| Crystal | Space group | Case | observed | Method | Remark | Result |
|---|---|---|---|---|---|---|
| OH₃Cl | R3m, no. 160 | - | - | GGA-PBE | - | net magnetization 0.0 μB/atom |
| Ba₃Sr₅ | I4/mmm, no. 139 | - | - | PET-OMAD-S (machine-learned potential) | - | G_H 5.59 GPa; modulus of elasticity (Hill average) 14.10 GPa; highest Γ-point phonon frequency of the simulation cell 96.03 1/cm; alloy formation energy referenced to the Fm-3m phases of strontium and barium 6.531 meV/atom; Hill-averaged Poisson ratio 0.260; aggregate compressional wave velocity V_P 2.314 km s⁻¹ |
| elpasolite dipotassium sodium aluminum hexafluoride | - | - | highest zone-centre phonon = 590 cm⁻¹ (infrared band) | r2SCAN+rVV10 | without LO-TO splitting | top zone-centre optical mode 599 1/cm |
| BaCdTlH | P4/nmm | wavelength: 633, thickness: 10 | - | r2SCAN, for the best-conducting or the mean polarisation | - | E_pl of the lowest plasmon mode (best-conducting or average polarization) 7.44 eV |